Simulation summary

| formula | space group | case | functional | volume [Å³ per atom] | observed |
|---|---|---|---|---|---|
| Ni2PtSb6 | P-31m | - | r2SCAN meta-GGA | 22 | - |
| AlNiRuTi | F4̄3m | - | GGA-PBEsol | 13 | - |
| La₄PbSe₃ | I4/mmm | - | r2SCAN+rVV10 | 30 | - |
| Zn₃Au₂La₃ | Cmcm | - | r2SCAN meta-GGA | 24 | - |
| Ga₃RuMg₂ | R3̄m | - | r2SCAN meta-GGA | 16 | - |
| FeCaSrBaO₆ | F4̄3m | - | PET-OMat-S (machine-learned potential) | 14 | - |
| KLaO2 | R-3m | - | r2SCAN meta-GGA | 19 | volume 18.49 Å³/atom (diffraction) |
| Al₂AgCuCo₄ | Cmmm | +4.5% (001) biaxial strain | r2SCAN meta-GGA | 13 | - |
| Sc2Hf2O7 | C2/m | - | HSE06 hybrid DFT | 14 | - |
| CuIrGd | Imma | - | r2SCAN meta-GGA | 17 | - |
| PbSi₄C₅ | Imm2 | - | GFN1-xTB (tight binding) | 12 | - |
| PtK₂As₂ | Cmcm | - | r2SCAN meta-GGA | 28 | - |
| HgCrPoO6 | C2/c | - | r2SCAN meta-GGA | 15 | - |
| Al₂InP₂Sb | Imm2 | - | DFT-LDA | 24 | - |
| Zn₃CaSeTe₃ | R3m | under 6 GPa pressure | r2SCAN meta-GGA | 27 | - |
| IrCdAsO₆ | P3̄1c | - | r2SCAN meta-GGA | 12 | - |